Simulation summary

Formula, Space group, Case, Functional, Remark, Result, measured
tetragonal Ni2MgNd2, "P4/mbm, no. 127", -, r²SCAN, -, energy above hull 13 meV/atom; states at Fermi level 0.69 per eV per atom; unenhanced Sommerfeld coefficient 8.05 mJ/(mol K²); density 6.59 g/cm³, -
tetragonal CoRh5, "P4/mmm, no. 123", at 3 GPa, PBEsol+DMFT, -, electronic heat capacity coefficient γ 35.370 mJ/(mol K²), -
tetragonal Zn3Ni12Cr, "P4/mmm, no. 123", -, r²SCAN, -, energy above hull 11 meV/atom; cohesive energy 4.07 eV/atom; states at Fermi level 0.78 per eV per atom; unenhanced Sommerfeld coefficient 29.3 mJ/(mol K²); density 9.00 g/cm³, -
tetragonal Hg3Ca5, "I4/mcm, no. 140", -, r²SCAN, -, energy above hull 8 meV/atom; cohesive energy 1.96 eV/atom; states at Fermi level 0.80 per eV per atom; unenhanced Sommerfeld coefficient 15.04 mJ/(mol K²); density 5.43 g/cm³; formation energy with spin-orbit coupling -0.539 eV/atom, "formation enthalpy -360 kJ/mol (298 K, Knudsen effusion mass spectrometry)"
amorphous As30Ge11Te43S16, -, -, r²SCAN+rVV10, a learned potential made the glass, vibrational entropy at 300 K 5.12 k_B per atom; zero-point energy 26.0 meV/atom, -
trigonal yttrium oxyfluoride (YOF), -, -, "r²SCAN, quasi-harmonic to first order, at constant pressure, with the electrons' part, if any", -, heat capacity at constant pressure at 300 K by r2SCAN 63.3 J/(mol K), -
monoclinic RuB26N27, "Cm, no. 8", -, "a learned potential, harmonic, at constant volume, without any electrons' part, on a structure that the potential relaxed and DFT didn't", -, harmonic heat capacity at 298 K by a learned potential 540 J/(mol K), -
orthorhombic Rh3Ce2Si5, "Ibam, no. 72", -, r²SCAN, -, energy above hull 0.0 meV/atom; cohesive energy 5.77 eV/atom; states at Fermi level 0.63 per eV per atom; unenhanced Sommerfeld coefficient 14.9 mJ/(mol K²); density 7.16 g/cm³, "Sommerfeld coefficient 47 mJ/(mol K²) (below about 12 K, from the heat capacity, on a polycrystal)"